DFT results

Formula & Symmetry & Functional & Result & expt. \\
\hline
MgSb$_{2}$O$_{6}$ & No. 162 & DFT (PBE) & heat of formation -1.65 eV atom⁻¹ & MgSb2O6 (bystromite (tetragonal), P42/mnm): formation enthalpy -1743 kJ/mol (powder, 298.15 K, high-temperature oxide melt solution calorimetry) \\
TaW$_{3}$ & No. 221 & DFT (r2SCAN) & average DOS within approximately ±0.2 eV of the Fermi level 1.284 states/eV per atom; mean carrier speed at the Fermi energy 3.623 10⁵ m/s & - \\